DFT results

LiBeRuO4 (Pnma) | DFT-r2SCAN | volume 9 Å³/atom
CsMgBi (P4/nmm) | r2SCAN+rVV10 | net moment 0.0 μB/atom
Sc4OsCl4 (C2/c) | DFT-r2SCAN | density 4.30 g/cm³ | energy above competing phases -82 meV/atom | cohesive energy 4.97 eV/atom
Re3Pt (P63/mmc) | DFT-PBE | bulk modulus 329 GPa
Ga4B9N9S4 (P3m1) | r2SCAN+rVV10 | density 3.01 g/cm³
Na2CuF4 (P2_1/c) | DFT-HSE06 | calculated gap between filled and empty levels 5.015 eV | largest spin moment on one atom 0.809 μB
Ba(N3)2 (Fddd) | DFT-r2SCAN | energy of formation -0.2 eV/atom; vs expt.: Ba(N3)2 (P21/m): formation enthalpy = -22.2 kJ/mol, or -0.0329 eV/atom (298 K)
TaWTe4 (Cm), sheet, 1 layer | PBE+D3(BJ) | cleavage energy 0.7 J/m2
MgZn4O5 (P3m1), ordered, space group P3m1, 20% unlike pairs | mBJ | calculated smallest direct gap 2.760 eV; vs expt.: Zn0.8Mg0.2O (alloy, Fm-3m): smallest direct gap = 4.73 eV (film, abstract says band gap)
CuAlSn2P4 (I-42m) | DFT-HSE06 | energy above competing phases 1 meV/atom
Y8B9F8 (Amm2) | r2SCAN+rVV10 | width of the clear window above the lowest plasmon 0.00 eV | width of the hyperbolic range of photon energy 1.56 eV | chroma C* 10 | lightness L* 60 | redness a* -10 | yellowness b* -1
RhAl3 (P-6m2) | vdW-DF2 | calculated band gap 0.0 eV
NbNBr2 (Imm2) | DFT-HSE06 | calculated least direct gap 1.68 eV
LaBe2B2 (I4/mmm) | DFT-r2SCAN | density 4.92 g/cm³ | cohesive energy 4.83 eV/atom | states at Fermi level 0.294 per eV per atom
CsRuIrAs2 (I-4m2) | DFT-r2SCAN | energy of formation -0.6 eV/atom
Li2CuF4 (P21/c) | DFT-r2SCAN (remark: the magnetic order is undecided) | largest atomic moment 0.78 μB | magnetisation 0.00 T | lead of parallel spins over the best other order 0.0 meV per magnetic atom
zinc-blende ZnS (F-43m) | DFT-PBEsol | volume 19 Å³/atom; vs expt.: volume = 19.84 Å³/atom (diffraction)
LiCuMnS2 (P21/m) | DFT-PBE | volume 16 Å³/atom
SbI2Cl (Immm) | optB88-vdW | density 4.52 g/cm³
NaBaPt4Ga2 (P-6m2) | DFT-r2SCAN | density 10.09 g/cm³ | cohesive energy 4.55 eV/atom | states at Fermi level 0.39 per eV per atom
aluminium | DFT-PBE (remark: doubtful) | mean Fermi velocity 14.51 10⁵ m/s
zinc-blende magnesium telluride | DFT-PBEsol | static permittivity 8; vs expt.: MgTe (β, wurtzite, P63mc): static permittivity = 6.1
TlHg(NO2)3 (R3) | DFT-r2SCAN | net moment 0.0 μB/atom
CsPaSe3 (Pm-3m) | r2SCAN+rVV10 | volume 33 Å³/atom
CaNiSi2 (Cmcm) | r2SCAN+rVV10 | spin polarisation of the current, negative for the minority spin 0.0 % | root-mean-square Fermi velocity 6.35 10⁵ m/s | lowest plasma frequency of any direction 3.86 eV | resistivity times mean free path 13.4 10⁻¹⁶ Ω m² | resistivity times mean free path, along the best axis 10.2 10⁻¹⁶ Ω m² | resistivity times mean free path, along the worst axis 20.1 10⁻¹⁶ Ω m²
Li7Ag2N3 (R-3m) | MACE-MPA-0+D3(BJ) (machine-learned potential) | lowest optical phonon at the zone centre (negative if imaginary) -196.5 cm⁻¹
YAl3F12 (Im-3m) | DFT-PBE | volume 14 Å³/atom
RbPaSe3 (Pnma) | r2SCAN+rVV10 | calculated band gap 1.2 eV
BeZnS2 (P3m1), under uniaxial strain of +1% in the [0001] direction | PBE0@PBE | calculated smallest direct gap 5.121 eV
CaHg2Cl4 (P2_1/c) | r2SCAN+rVV10 | volume 28 Å³/atom
Eu2Cr5O10 (P-1) | r2SCAN+U | volume 12 Å³/atom
BiBr3 (P-31m), sheet, 2 layers | PBE+D3 | calculated smallest direct gap 2.849 eV